First-principles data

Ba2YAlSe5 (P-1), Mg substitutional on Al; r2SCAN+rVV10 with HSE06 band edges (remark: further charges may be stable); zero-phonon energy for electron capture at a centre of charge 0: 1.86 eV; structural relaxation energy after a defect of charge 0 captures an electron: 0.67 eV; ⟨ħω⟩ (e⁻ capture, initial q = 0): 20 meV; HR factor S, lower limit (e⁻ capture, charge state 0): 32.8; classical nonradiative multiphonon (NMP) barrier for electron capture in charge state 0: 0.53 eV; vertical emission energy for radiative electron capture by the 0 state: 1.19 eV
Hf2RuB2 (P4/mbm); DFT-r2SCAN; DOS at the Fermi level: 0.27 per eV per atom
CdHgZn4Se6 (P3m1); DFT-r2SCAN; m_e*: 0.09 m_0
Cu4Sn (P4/nbm); PET-OMAD-S (machine-learned potential); atomic volume: 14.5 A^3/atom
TiNi12Zn3 (Im-3m), (111) surface; DFT-r2SCAN (remark: on (111), next to Ni and Ti); activation barrier E_a for dissociative adsorption of N2(g) calculated with the r2SCAN functional: 0.68 eV; dissociation barrier of adsorbed N2 (r2SCAN): 1.53 eV; r2SCAN transition-state energy for N2 dissociation: 0.68 eV; energy of dissociatively adsorbed N2 with adjacent fragments, using the r²SCAN functional: -0.78 eV
Cu2MgSiS4(110) (Pmn2_1) covered by La2O2Se(01-11) (P-3m1); r2SCAN+rVV10 with HSE06 band edges; band offset VBM(La2O2Se) − VBM(Cu2MgSiS4): -0.29 eV; band offset CBM(La2O2Se) − CBM(Cu2MgSiS4): -0.13 eV
BaRuO4 (P21/c), neutral O vacancy, site 4e at 0.4 0.23 0.13, O-rich; DFT-r2SCAN; ΔE_f without atomic relaxation: 2.95 eV; net magnetic moment change Δμ: 0.0 μB
Li2AgRhF8 (Cmmm); DFT-r2SCAN; E_above_hull: 31 meV per atom; crystal binding energy relative to isolated atoms: 3.66 eV/atom; density: 4.39 g/cm^3
La3InO6 (Cmc2_1), Sn substitutional on In; DFT-HSE06; (+/-) level relative to the valence band maximum: 3.38 eV; (+/-) level's depth below the conduction band minimum: 0.90 eV
Y4W2Zn3C3 (C2/c); DFT-r2SCAN; DOS at the Fermi level: 0.45 per eV per atom
LuSbSe (I4/mmm); DFT-HSE06 (remark: doubtful: differences from other cells or methods may come from unequal k-meshes, smearings or other settings); minimum optical phonon frequency ω_min at the Γ point (imaginary modes negative): -90.52 cm-1
MoP2 (P-6m2); DFT-r2SCAN; highest Γ-point phonon frequency of the simulation cell: 549.0 cm-1
HoBi(AsO4)2 (I-4m2); DFT-r2SCAN; electron density-of-states effective mass: 1.0 m_0; N_c at 300 K: 2.6e+19 cm^-3; energy of the next conduction band above the lowest one: 1.58 eV; m_h*: 0.73 m_0; hole density-of-states effective mass: 1.7 m_0; effective valence band density of states (300 K): 5.7e+19 cm^-3
Rb2AuBr (R-3m); DFT (LDA); calculated direct band gap: 2.961 eV
Ba4Hf3S10 (I4/mmm); r2SCAN + SOC; valence-band spin splitting: 0.00 meV; k-linear spin-splitting coefficient of the valence band: 0.00 eV Å; energy separation of the spin-split conduction bands: 0.00 meV; k-linear conduction-band spin-splitting coefficient: 0.00 eV Å
C18H12Lu2O14 (P-1); r2SCAN+rVV10; shortest H–O bond length: 0.98 Å; shortest H–C bond length: 1.08 Å; shortest C–O bond length: 1.25 Å; nearest-neighbour C–C distance: 1.38 Å; shortest Lu–O bond length: 2.18 Å
Zn2Hf(CN2)N2 (P-3m1); DFT-r2SCAN; calculated E_g (direct): 0.75 eV
In2NbVO8 (C2/m), periodic 2/2 multilayer; PBEsol+U; calculated bandgap: 3.04 eV
La2Ni4SnGe3 (P-4m2); DFT-r2SCAN; maximum ρλ over the transport axes: 19.7 ×10⁻¹⁶ Ω m²
HfZrCSb (P-6m2); DFT-r2SCAN; Hf 5d partial density of states at the Fermi level per eV per Hf atom: 0.51; Zr 4d partial density of states at the Fermi level per eV per Zr atom: 0.57; C 2p partial density of states at the Fermi level per eV per C atom: 0.097; Sb 5s partial density of states at the Fermi level per eV per Sb atom: 0.024; Sb 5p partial density of states at the Fermi level per eV per Sb atom: 0.56
SrNiSi3 (I4mm); DFT-r2SCAN; CIELAB lightness L*: 75; CIELAB a*: 2; CIELAB b*: -6; CIELAB chroma C*: 6
Ti5Ir6Zn (001) surface (Immm), slab thickness = 12.3 Å; PET-OMat-S (machine-learned potential); specific surface energy: 2.32 J/m²
W2PdPt3 (Pmm2); DFT-r2SCAN; interband ε_2 at 3 eV: 29; interband ε_2 at 5 eV: 10
CdGa2SiO6 (C2/c); r2SCAN + SOC; valence-band spin splitting: 0.00 meV; k-linear spin-splitting coefficient of the valence band: 0.00 eV Å; energy separation of the spin-split conduction bands: 0.00 meV; k-linear conduction-band spin-splitting coefficient: 0.00 eV Å
3R-TaS2; vdW-DF3-opt2; E_f: -1.14 eV/atom [experiment: TaS2 (P63/mmc): formation enthalpy = -354 kJ/mol (powder, Kubaschewski's thermochemical tables)]
TaCoGa (P-6m2); DFT-r2SCAN; Ta 5d partial density of states at the Fermi level per eV per Ta atom: 0.69; Co 3d partial density of states at the Fermi level per eV per Co atom: 0.66; Ga 4s partial density of states at the Fermi level per eV per Ga atom: 0.017; Ga 4p partial density of states at the Fermi level per eV per Ga atom: 0.19
CaCdF4 (P4/mmm); DFT-r2SCAN; shortest Cd–F bond length: 2.34 Å; shortest Ca–F bond length: 2.35 Å
Sc2Tl (P6_3/mmc); DFT-r2SCAN; average partial charge on scandium by Bader partitioning: 1.24 e; average partial charge on thallium by Bader partitioning: -2.48 e
W contact to F-terminated diamond(110); r2SCAN with HSE06 band edges (remark: this method failed its lab check); n-type Schottky barrier: 1.40 eV; p-type Schottky barrier: 3.90 eV
KAg2NbSe4 (Ama2); r2SCAN+rVV10 shifted to the HSE06 gap; calculated absorption onset relative to the band gap: 0.19 eV; direct optical absorption onset E_onset at 10 μm⁻¹: 2.66 eV; optical absorption coefficient for vertical transitions at a wavelength of 589 nm: 0.00 per μm; theoretical maximum power conversion efficiency of a 0.5 μm thick solar cell from direct absorption: 14.6 %
double perovskite Ba2TmNbO6, O vacancy; r2SCAN with HSE06 band edges (remark: further charges may be stable; 4f levels left out); (2+/+) level relative to the valence band maximum: 3.37 eV; (2+/+) level's depth below the conduction band minimum: 1.13 eV; (+/0) level relative to the valence band maximum: 4.14 eV; donor ionization energy (+/0): 0.36 eV
Nd2SiO5 (P2_1/c); DFT-r2SCAN; specific heat at constant volume at 298 K: 0.370 J/g·K